Formula & Symmetry & System & experiment & Theory & Result \\
\hline
PdS$_{2}$ (palladium disulfide) & P$\bar{1}$ & spin-unpolarized & PdS2 (Pbca): density = 4.91 g/cm³ & HSE06+D3 & calculated E$_{g}$ (direct) 1.67 eV; ρ$_{calc}$ 5.21 g/cm3 \\
V$_{2}$O$_{5}$ (vanadia) & F$\bar{4}$3m & - & V2O5 (Pmmn): smallest direct gap = 2.3 eV (powder, diffuse reflectance) & r²SCAN+U & calculated E$_{g}$ (direct) 1.33 eV \\
CaGe2S5 & Fd-3m & - & - & hybrid DFT (HSE06) & calculated E$_{g}$ (direct) 3.14 eV \\
NaMoO$_{2}$ & R$\bar{3}$m & - & - & r²SCAN+U & calculated E$_{g}$ (direct) 3.65 eV \\
RuVO$_{2}$F$_{6}$ & Pc & - & - & r²SCAN+U & calculated E$_{g}$ (direct) 1.11 eV \\
MnAlSi & Fdd2 & - & - & hybrid DFT (HSE06) & calculated E$_{g}$ (direct) 0.96 eV \\
RbSc(SO$_{4}$)$_{2}$ & C2/m & - & - & hybrid DFT (HSE06) & calculated E$_{g}$ (direct) 6.55 eV \\
Pb2CuO3 & Ibam & - & - & r²SCAN+rVV10 & calculated E$_{g}$ (direct) 1.38 eV \\
NaCuBr$_{4}$ & P$\bar{1}$ & - & - & hybrid DFT (HSE06) & calculated E$_{g}$ (direct) 1.03 eV \\
K$_{3}$Na(S$_{2}$O$_{3}$)$_{2}$ & P$\bar{3}$m1 & - & - & hybrid DFT (HSE06) & calculated E$_{g}$ (direct) 5.09 eV; ρ$_{calc}$ 2.12 g/cm3; ΔE vs. competing phases 68 meV atom⁻¹ \\
Sr$_{2}$SnS$_{4}$ & Ama2 & - & - & hybrid DFT (HSE06) & calculated E$_{g}$ (direct) 3.62 eV \\
HgTe$_{2}$O$_{5}$ & P2$_{1}$ & - & - & DFT (r2SCAN) & calculated E$_{g}$ (direct) 2.50 eV \\
RbAg(CN)2 & I4/mcm & - & - & hybrid DFT (HSE06) & calculated E$_{g}$ (direct) 2.93 eV \\
Ba$_{2}$SrI$_{5}$Br & Pm & - & - & hybrid DFT (HSE06) & calculated E$_{g}$ (direct) 4.28 eV \\
Li2BeP4O12 & C2221 & - & - & hybrid DFT (HSE06) & calculated E$_{g}$ (direct) 7.32 eV; ρ$_{calc}$ 2.22 g/cm3; ΔE vs. competing phases 101 meV atom⁻¹ \\
Rb$_{2}$SbBrCl$_{4}$ & I4mm & - & - & hybrid DFT (HSE06) & calculated E$_{g}$ (direct) 4.22 eV \\
C$_{3}$H$_{4}$SeS & P$\bar{1}$ & - & - & PBE+D3 & calculated E$_{g}$ (direct) 1.26 eV \\
Lu2Mo3O12 & P-4 & - & - & hybrid DFT (HSE06) & calculated E$_{g}$ (direct) 4.11 eV \\
Cs2SnF4 & I4mm & - & - & hybrid DFT (HSE06) & calculated E$_{g}$ (direct) 4.63 eV \\
LiBaMnO3 & C2/m & - & - & r²SCAN+U & calculated E$_{g}$ (direct) 0.87 eV \\
Tl$_{2}$Ag$_{2}$TeS & Pmc2$_{1}$ & - & - & hybrid DFT (HSE06) & calculated E$_{g}$ (direct) 1.37 eV \\
KBH$_{4}$ (potassium tetrahydroborate) & P6$_{3}$mc & - & - & hybrid DFT (HSE06) & calculated E$_{g}$ (direct) 8.08 eV \\
Pb$_{2}$TeCl$_{2}$ & P$\bar{3}$m1 & - & - & hybrid DFT (HSE06) & calculated E$_{g}$ (direct) 1.99 eV \\
KAuI2 & I-42m & - & - & hybrid DFT (HSE06) & calculated E$_{g}$ (direct) 3.52 eV; calculated SOC-corrected band gap 2.91 eV \\
Cs2Sn3Se7 & P1 & - & - & hybrid DFT (HSE06) & calculated E$_{g}$ (direct) 1.70 eV \\
RbRu2O5F & I41md & - & - & hybrid DFT (HSE06) & calculated E$_{g}$ (direct) 1.50 eV; ρ$_{calc}$ 4.92 g/cm3 \\
YCuTe2 & P3m1 & - & - & hybrid DFT (HSE06) & calculated E$_{g}$ (direct) 2.10 eV \\
CsLi2AsS4 & I-42m & - & - & hybrid DFT (HSE06) & calculated E$_{g}$ (direct) 3.13 eV \\
Cs2TiI6 & Fm-3m & - & band gap = 1.02 eV & HSEsol & calculated E$_{g}$ (direct) 1.81 eV; calculated SOC-corrected band gap 1.61 eV; ρ$_{calc}$ 4.82 g/cm3; ΔE vs. competing phases -53 meV atom⁻¹ \\
MnInAsSe & R3m & - & - & hybrid DFT (HSE06) & calculated E$_{g}$ (direct) 1.41 eV \\
Ra$_{2}$LaNbO$_{6}$ & C2/m & - & - & DFT (r2SCAN) & calculated E$_{g}$ (direct) 3.56 eV \\
TeSeO$_{4}$ & Cmc2$_{1}$ & - & - & r²SCAN+rVV10 & calculated E$_{g}$ (direct) 3.84 eV \\